Computed values

* BaIn2Se4 (barium indium selenide) (Fddd), In_Ba defect, site at 0.12 0.12 0.12, multiplicity 8, Wyckoff letter a: r2SCAN+rVV10 with HSE06 band edges number of unpaired electrons in the +1 charge state 0.00, number of unpaired electrons in the 0 charge state 1, number of unpaired electrons in the -1 charge state 0.00
* Ba3Mg2Cu2P4 (barium magnesium copper phosphide) (P-3m1), negative charge carriers (e⁻): HSE06+SOC (S²σ/τ)_max at room temperature 10 ×10¹⁰ W/(m K² s), (S²σ/τ)_max at T = 600 K 32 ×10¹⁰ W/(m K² s), (S²σ/τ)_max at T = 900 K 59 ×10¹⁰ W/(m K² s)
* intermetallic Ti6PtIn (Pm-3), under 1.5 GPa pressure: DFT-r2SCAN lattice parameter a 5.103 Å, density 7.462 g cm⁻³, mean nearest-neighbour (NN) spacing 2.549 Å
* SbPS (P1): DFT-HSE06 calculated E_gap 1.59 eV
* MnAu4Ag (P4/mmm): DFT-r2SCAN (remark: not the ground state) total magnetic moment per atom 0.74 μB per atom
* Mg3Al14O24 (magnesium aluminum oxide) (Cm): DFT-r2SCAN K0 201 GPa
* Mn3As2 (P-3m1): DFT-r2SCAN highest magnetic moment on any atom 4.30 μB, volume magnetization μ0M 0.00 T, abs(P(EF)) 0.00 %, energy of the lowest non-ferromagnetic order relative to the ferromagnetic state -333.9 meV per magnetic atom; vs expt.: Mn3As2 (C2/m): ordered moment = 4.48 μB (for Mn, give or take 0.13, the largest of four Mn sites, at 3 K, by neutron diffraction, on a powder), net moment = 0.198 μB/atom (in a field of 10 kOe, at a low temperature, by magnetometry, on a powder)
* Nb2O5 (niobium oxide) (P1), C_O defect, site at 0.44 0.32 0.56, multiplicity 1, Wyckoff letter a: r2SCAN with HSE06 band edges (+2/+1) charge transition level above the VBM 1.29 eV, (+2/+1) charge transition level below the CBM 1.76 eV, (-1/-2) charge transition level above the VBM 1.76 eV, (-1/-2) charge transition level below the CBM 1.29 eV
* PtCoCu6 (P4/mmm): DFT-PBEsol DOS within ~0.2 eV of EF 0.797 states/eV per atom, degree of spin polarisation around EF -57.01 %, maximum spin magnetic moment on a single atom 1.413 μB
* intermetallic In5Bi2 (C2/m): r2SCAN+rVV10 Vzz at the Bi nucleus 7.03 ×10²¹ V/m², asymmetry parameter η of the Bi EFG tensor 0.18, size of the Bi NMR quadrupolar coupling CQ 71.7 MHz, max. NQR freq. (Bi) 11.9 MHz
* Cu2TiSnO6 (Pmm2): r2SCAN+D3(BJ) (remark: not the ground state) atomic volume 11.6 Å³/atom
* SrAl2Sb2 (R-3m): HSE06+SOC undoped conductivity σ along lattice vector a divided by scattering time τ at room temperature 0.0067 ×10¹⁸ per Ω m s, undoped conductivity σ along lattice vector a divided by scattering time τ at 600 K 0.29 ×10¹⁸ per Ω m s, undoped conductivity σ along lattice vector a divided by scattering time τ at 900 K 1.3 ×10¹⁸ per Ω m s, σc/τ (undoped, 300 K) 0.0094 ×10¹⁸ per Ω m s, σc/τ (undoped, 600 K) 0.39 ×10¹⁸ per Ω m s, σc/τ (undoped, 900 K) 1.6 ×10¹⁸ per Ω m s
* GaP (110) with a Si2N2O (110) overlayer: r2SCAN+rVV10 interfacial work of separation 0.95 J/m2, shortest nearest-neighbor distance across the interface 1.76 Å, interface dipole 0.23 eV
* AgIn2PSe2 (I-4m2): r2SCAN+rVV10 shifted to the HSE06 gap static refractive index n(0) 2.86, ε∞ 8.19, optical constant n at 589 nm 3.02, Δn (long-wavelength limit) 0.025, birefringence value (Δn) at λ = 589 nm 0.166, energy at which direct absorption first reaches 1 per micrometre 0.89 eV
* BaAlNbO5 (barium aluminum niobium oxide) (C2/c), Er_Ba defect: r2SCAN with HSE06 band edges (remark: further charges may be stable) ZPL energy for hole capture by the 0 charge state 3.86 eV, reorganization energy for hole capture by the q = 0 defect 0.75 eV, average phonon energy for hole capture in charge state 0 87 meV, lower limit on the Huang–Rhys factor for hole capture by a center of charge 0 8.6, ΔEb (classical, nonradiative hole capture, q = 0) 3.20 eV, vertical emission energy for radiative hole capture by the 0 state 3.10 eV
* Pt2NiGe (platinum nickel germanide) (Fmmm): WC (remark: doubtful: the average over energy may be far from the value at the Fermi level itself, and can even change the other way) DOS within ~0.2 eV of EF 0.386 states/eV per atom
* PtSb (platinum antimonide) (P21/m): DFT-r2SCAN hyperbolic bandwidth 0.00 eV, mean ε2 over 800–2500 nm (interband only, no Drude term) 32
* Ca5TeSe4 (Immm), at 1 GPa: BLYP calculated E_gap 2.08 eV
* Mg3Si9B36C (R3m): DFT-r2SCAN elastic constant C11 386 GPa, elastic constant C12 85.4 GPa, elastic constant C13 59.8 GPa, elastic constant C33 348 GPa, elastic constant C44 102 GPa, elastic constant C14 -15.0 GPa
* Zr3GeO8 (001) on a CaO (100) substrate: r2SCAN+rVV10 with HSE06 band edges hole barrier from the film into the substrate -2.69 eV, electron barrier from the substrate into the film -2.29 eV
* intermetallic TaNb2Au (Cmmm): DFT-r2SCAN E_form -0.12 eV atom⁻¹
* melt-quenched amorphous Fe0.6Co0.28Zr0.06B0.06: DFT-r2SCAN (remark: a learned potential made the glass; this method failed its lab check) vibrational thermal conductivity at room temperature 0.89 W/(m·K)
* V2CoPtH (P4/mmm): DFT-r2SCAN N(EF) including spin-orbit coupling 0.47 per eV per atom, cohesive energy per atom with spin-orbit coupling (SOC) 4.63 eV atom⁻¹
* Lu2SiO5 (I41/amd): DFT-r2SCAN (remark: without LO-TO splitting) highest-frequency Γ mode without LO–TO splitting 932 cm-1